Calculations on the (001) surface of MoAl12 [Im-3] (3.8 Å film) with PBE yield a mean distance to the nearest neighbour of 2.687 Å, a distance between the film's outermost nuclei of 2.751 Å and a shortest distance between two atoms of 2.669 Å. Calculations on PbTi(BO3)2 [R-3] with r2SCAN yield a volume of 11.4 Å³/atom. Calculations on MgGeN2 [P3m1] with r2SCAN (remark: doubtful) yield a hole mass (harmonic mean over directions) of 0.540 m_e. With r2SCAN, we obtain for AgZn2InTe4 [I-42m, No. 121] an electronic permittivity by r2SCAN of 8.71. Calculations on Tl2HgS2 [Pbca] with r2SCAN yield a density of 7.11 g/cm³, an energy above competing phases of 13 meV/atom and a cohesive energy of 2.46 eV/atom. Calculations on antifluorite K2O with HSE06 yield an energy of formation of -0.97 eV/atom. Experimentally, it has a formation enthalpy of -363 kJ/mol, or -1.25 eV/atom (cubic). Calculations on BaSe3 [P-421m, No. 113] with diffusion Monte Carlo on cohesion (with LDA's fixed nodes, against r2SCAN+rVV10) yield a correction by diffusion Monte Carlo to the cohesive energy of -0.21 eV per atom. With PBE0@PBE, we obtain for wurtzite ZnO [P63mc] a calculated band gap of 3.30 eV. In experiments on it, the band gap is 3.37 eV (300 K). Calculations on NaMnBO3 [C2/c, No. 15] with r2SCAN+U yield a net moment of 0.00 μB/atom. With LDA, we obtain for CoNiSi4 [I41/amd] a calculated band gap of 0.00 eV. With PBEsol with the coupling to phonons, we obtain for MgSn3SbTe3 [Pm-3m, No. 221] a Sommerfeld coefficient γ of 8.55 mJ/(mol K²). With r2SCAN, we obtain for LiAuCl2 [R-3m] a density of 5.32 g/cm³, an energy above competing phases of 19 meV/atom and a cohesive energy of 3.08 eV/atom. With WC, we obtain for half-Heusler ZrNiGe a mean electron mass of 0.66 m_e. Calculations on SrCo2Ge2 [I4/mmm, No. 139] with PBE yield a density of 6.56 g/cm³, an energy above competing phases of -85 meV/atom, a cohesive energy of 4.24 eV/atom and a states at Fermi level of 0.41 per eV per atom. Calculations on BaMg2Se2S [Cmc21] with r2SCAN, for one domain at 0 K yield a size of the longitudinal piezoelectric coefficient d along c of 43.8 pC/N. Calculations on YHf2O5F [Pc, No. 7] with r2SCAN yield a volume of 11.8 Å³/atom. With r2SCAN, we obtain for 4H-Au a phonon-limited resistivity at 300 K of 3.2 μΩ cm. When Au (Fm-3m) is measured, the resistivity is 2.22 μΩ cm (293 K). With r2SCAN+D4, we obtain for NH4HPCl3 [C2/m, No. 12] a density of 1.65 g/cm³ and an energy above competing phases of 56 meV/atom. With r2SCAN, we obtain for Tl2SeS2 [Imm2, No. 44] a density of 6.55 g/cm³, an energy above competing phases of 53 meV/atom and a cohesive energy of 2.76 eV/atom. Calculations on Li2Y2S3 [R-3m, No. 166] with r2SCAN+rVV10 yield a least plasma energy over polarisations of 0.50 eV, a share of sunlight that a flat surface absorbs of 47 %, a plasmonic quality −ε1/ε2 at 633 nm of 0.00 and a reflectance at 633 nm of 39 %. Calculations on pyrophyllite-1Tc (AlSi2O5(OH)) with r2SCAN+D4 yield a density of 2.86 g/cm³ and an energy above competing phases of 4 meV/atom. As measured, it has a density of 2.8 g/cm³ (pyrophyllite, specific gravity). Calculations on Ruddlesden–Popper K2SrTa2O7 with HSE06 yield a volume of 14.4 Å³/atom. Experiment gives K2SrTa2O7 (I4/mmm) a volume of 14.42 Å³/atom (diffraction). Calculations on Mo2CF2 [P-3m1] with DD-RSH-CAM with spin-orbit coupling yield a calculated excess of the least direct gap over the band gap by DD-RSH-CAM of 0.05 eV. Calculations on SnC2SbH7 [R3m, No. 160] with r2SCAN+rVV10 yield a density of 2.85 g/cm³, an energy above competing phases of 74 meV/atom and a cohesive energy of 3.59 eV/atom. Calculations on In4SbAs3 [I-42m, No. 121] with r2SCAN yield a density of 5.56 g/cm³, an energy above competing phases of 16 meV/atom and a cohesive energy of 2.93 eV/atom. With rigid-ion Morse (force field), we obtain for TiSiO4 [I-4m2, No. 119] a lowest optical phonon at the zone centre (negative if imaginary) of 249.5 cm⁻¹. Calculations on Nd2CrN3 [Immm] with r2SCAN yield a density of 7.33 g/cm³, an energy above competing phases of 67 meV/atom and a states at Fermi level of 0.21 per eV per atom. Calculations on LaBi3S6 [P21/m] with r2SCAN+rVV10 yield a net moment of 0.00 μB/atom. Calculations on HgF3 [Ibam, No. 72] with r2SCAN+U yield a density of 5.49 g/cm³ and a states at Fermi level of 0.19 per eV per atom. With PBE+SOC, we obtain for CsCl-type TiRu a density of states within about 0.2 eV of the Fermi level of 0.272 states/eV per atom. With LDA, we obtain for the point defect C(Ga) in In3GaSe3S [P3m1, No. 156] (1 of 4 replaced) (remark: doubtful: the moment doesn't fit the electron count, so bands are partly filled on this k-mesh) a net spin moment of the cell of 0.511 μB and a largest spin moment on one atom of 0.025 μB. Calculations on TiNbRu2 [P4/mmm, No. 123] with SevenNet-l3i5 (machine-learned potential) yield a shear modulus (Hill average) of 43.93 GPa, a Young's modulus (Hill average) of 124.1 GPa, an elastic constant C11 of 273.2 GPa, an elastic constant C12 of 209.9 GPa, an elastic constant C13 of 219.4 GPa and an elastic constant C33 of 279.6 GPa.